First-principles data

Formula, Space group, lab value, Method, Result
Ga1 H2 K1, Pnma, -, r2SCAN shifted to the HSE06 gap, "calculated offset of the absorption onset above the band gap 0.06 eV; E_onset (direct absorption, α = 10/μm) 2.39 eV; coefficient of direct absorption for 589 nm light 0.00 per μm; ideal solar cell efficiency for a 0.5 μm thick absorber with direct absorption only 14.7 %"
CuAu-ordered copper aluminium diselenide, P-4m2, CuAlSe2 (I-42d): volume = 21.54 Å³/atom (diffraction), DFT-LDA, mean atomic volume 20.7 Å^3/atom